{"formula": "Sr2PaScAs4", "sg": "P2/m", "xc": "r2SCAN+rVV10", "ΔE_hull [meV atom⁻¹]": 32, "atomization energy per atom [eV per atom]": 4.84, "crystallographic density Dx [g/cm^3]": 5.91, "ΔHf (incl. SOC) [eV per atom]": -1.452}
{"formula": "palladium gold germanide (Pd8Au2Ge)", "sg": "C2/m, monoclinic", "xc": "DFT-r2SCAN", "volume [Å³/atom]": 15}
{"formula": "a-AlO (atomic ratio Al:O = 40:60)", "case": "Br_i, site-averaged", "xc": "DFT-r2SCAN", "remark": "the same calculation in HSE06 failed its lab check; a learned potential made the glass", "(+1/0) CTL above the VBM [eV]": 1.22, "(0/-1) CTL above the VBM [eV]": 0.71, "(+1/-1) CTL above the VBM [eV]": 0.96}
{"formula": "W2MoSiC4", "sg": "P3m1", "case": "P3m1 order with 40% unlike pairs", "xc": "LAK", "density of states within about 0.4 eV of the Fermi energy [states/eV per atom]": 0.532}
{"formula": "InGeS3", "sg": "C2/m, monoclinic", "case": "-1% (001) biaxial strain", "xc": "r2SCAN+D3(BJ)", "remark": "without LO-TO splitting", "top zone-centre optical mode [cm⁻¹]": 432}
{"formula": "CsNaMoO4·2H2O", "sg": "P212121, orthorhombic", "xc": "DFT-r2SCAN", "volume [Å³/atom]": 14, "observed": "volume 14.47 Å³/atom (295 K, diffraction)"}
{"formula": "RbScSe4", "sg": "P4/nbm", "xc": "r2SCAN+rVV10", "calculated band gap [eV]": 0.5}
{"formula": "La3Co3Au", "sg": "P21/m", "xc": "DFT-r2SCAN", "ΔE_hull [meV atom⁻¹]": 117, "atomization energy per atom [eV per atom]": 4.38, "crystallographic density Dx [g/cm^3]": 7.80, "ΔHf (incl. SOC) [eV per atom]": -0.187}
{"formula": "Ca4GeP4", "sg": "P42/nmc", "case": "holes", "xc": "HSE06+SOC", "thermopower at 900 K for a doping level of 1e+18 cm⁻³ [μV/K]": 155, "thermopower at 900 K for a doping level of 1e+19 cm⁻³ [μV/K]": 495, "thermopower at 900 K for a doping level of 1e+20 cm⁻³ [μV/K]": 316, "thermopower at 900 K for a doping level of 1e+21 cm⁻³ [μV/K]": 139}
{"formula": "yttrium silver uranium sulfide (YAgUS4)", "sg": "Imma, orthorhombic", "xc": "r2SCAN+rVV10", "silver 4d density of states at the Fermi energy per eV per silver atom": 0.003, "yttrium 4d density of states at the Fermi energy per eV per yttrium atom": 0.067, "uranium 6d density of states at the Fermi energy per eV per uranium atom": 0.019, "uranium 5f density of states at the Fermi energy per eV per uranium atom": 0.46, "sulfur 3p density of states at the Fermi energy per eV per sulfur atom": 0.014}
{"formula": "sodium lithium magnesium sulfide (NaLiMgS2)", "sg": "I-4m2, tetragonal", "xc": "DFT-PBEsol", "remark": "doubtful", "lowest optical-branch frequency at the BZ center (negative for an imaginary mode) [cm⁻¹]": -60.92}
{"formula": "orthorhombic CaHfO3", "sg": "Pnma", "xc": "DFT-r2SCAN", "volume [Å³/atom]": 13}
{"formula": "ordered Hf0.5Ti1.5N", "sg": "Amm2, orthorhombic", "xc": "DFT-r2SCAN", "remark": "without LO-TO splitting", "top zone-centre optical mode [cm⁻¹]": 614}
{"formula": "LiBrO4·3H2O", "sg": "P63mc, hexagonal", "xc": "r2SCAN+rVV10", "c-axis hole effective mass [mₑ]": 1.4}
{"formula": "C8H26Al2N4", "sg": "P-1", "xc": "HISS", "calculated band gap [eV]": 5.6}
{"formula": "CH5PO3N2", "sg": "P-1, triclinic", "xc": "r2SCAN+rVV10", "K/G": 1.77, "P-wave velocity VP [km/s]": 4.79, "transverse elastic wave velocity vt [km/s]": 2.72, "average elastic wave velocity vm [km/s]": 3.02, "θD [K]": 439, "minimum lattice contribution to the thermal conductivity [W/(m K)]": 1.4}
{"formula": "CdZr3Se", "sg": "Cmcm", "xc": "AM05", "remark": "doubtful: it includes the strain energy of another functional's geometry", "formation energy per atom [eV per atom]": -0.5}
{"formula": "Mg-Ir-In compound Mg6IrIn2", "sg": "Immm, orthorhombic", "xc": "DFT-r2SCAN", "absorptive part of the interband relative permittivity at 0.5 eV": 69, "absorptive part of the interband relative permittivity at 0.75 eV": 42, "absorptive part of the interband relative permittivity at 1 eV": 35, "absorptive part of the interband relative permittivity at 1.25 eV": 21, "absorptive part of the interband relative permittivity at 1.5 eV": 18, "absorptive part of the interband relative permittivity at 2 eV": 27}
{"formula": "Sc-Zn-Ga compound Sc2Zn2Ga", "sg": "Cmmm, orthorhombic", "xc": "DFT-r2SCAN", "C44 [GPa]": 45.2, "C55 [GPa]": 54.7, "C66 [GPa]": 66.0}
{"formula": "sodium bismuth scandium telluride (Na3Bi2ScTe6)", "sg": "C2/m, monoclinic", "xc": "r2SCAN+rVV10", "hole effective mass at 5° from the a axis [mₑ]": 0.20, "hole effective mass along b [mₑ]": 0.79, "mh* (5° from c*) [mₑ]": 1.1}
{"formula": "Ga2Li2GeS6", "sg": "Fdd2, orthorhombic", "case": "temperature: 300 K", "xc": "DFT-r2SCAN", "median mean free path of heat carriers [nm]": 18, "median phonon group velocity (heat-carrying modes) [km/s]": 2.1, "thermal-conductivity-weighted median phonon lifetime [ps]": 7.7}
{"formula": "montroydite (mercuric oxide)", "case": "ε_biax = +2% in the (001) plane, all other strains zero", "xc": "rVV10", "remark": "without LO-TO splitting", "top zone-centre optical mode [cm⁻¹]": 540}
{"formula": "Ti-Zn-Ga compound TiZn3Ga3", "sg": "R-3m, rhombohedral", "xc": "DFT-r2SCAN", "ε1 at 633 nm": 5.0, "imaginary part of the relative permittivity at 633 nm": 26}
{"formula": "ScCu6In6", "sg": "Immm", "xc": "DFT-r2SCAN", "calculated band gap [eV]": 0.0}
{"formula": "ordered Hf0.5Ti0.5NiSi", "sg": "Amm2, orthorhombic", "case": "-1.5% (001) biaxial strain", "xc": "DFT-r2SCAN", "longest Ti–neighbour distance in the first coordination sphere [Å]": 2.704, "perpendicular strain ε⊥ along the (001) normal [%]": 1.884}
{"formula": "Mn-Fe-Ni compound Mn4FeNi5", "sg": "C2/m, monoclinic", "case": "(100) facet, film 11.5 angstroms in thickness", "xc": "HSEsol", "calculated band gap [eV]": 0.0}
{"formula": "Y-Cu-Au compound Y2Cu2Au", "sg": "P4/mbm, tetragonal", "xc": "DFT-r2SCAN", "average partial charge on yttrium by Bader partitioning [e]": 1.66, "average partial charge on copper by Bader partitioning [e]": -0.96, "average partial charge on gold by Bader partitioning [e]": -1.40}
{"formula": "Ba4Zn3F14", "sg": "P-62m", "xc": "DFT-r2SCAN", "volume [Å³/atom]": 15}
{"formula": "zirconium cobalt gallium boride (Zr2Co5GaB2)", "sg": "P4/mbm, tetragonal", "xc": "DFT-r2SCAN", "formation energy per atom [eV per atom]": -0.5}
{"formula": "Sc-Pd-Zn-Ga compound Sc4Pd2ZnGa", "sg": "R-3m, rhombohedral", "xc": "DFT-r2SCAN", "shear modulus μ [GPa]": 39.7, "elastic modulus [GPa]": 105, "Poisson's ratio ν": 0.33, "crystallographic density Dx [g/cm^3]": 5.99, "hydrostatic bulk modulus [GPa]": 102, "universal anisotropy factor AU": 0.61}
{"formula": "Y2AsO", "sg": "R-3m, rhombohedral", "xc": "DFT-r2SCAN", "average partial charge on yttrium by Bader partitioning [e]": 1.75, "average partial charge on arsenic by Bader partitioning [e]": -1.93, "average partial charge on oxygen by Bader partitioning [e]": -1.57}
{"formula": "lanthanum gold germanide (LaAu3Ge)", "sg": "Cm, monoclinic", "case": "(11-1) facet, top layer half a plane of Au, then Au and Ge and, on the other side, top layer half a plane of Au, then La", "xc": "DFT-r2SCAN", "average surface formation energy [J/m2]": 0.92, "average isotropic surface stress (positive = tensile) [N/m]": 0.7}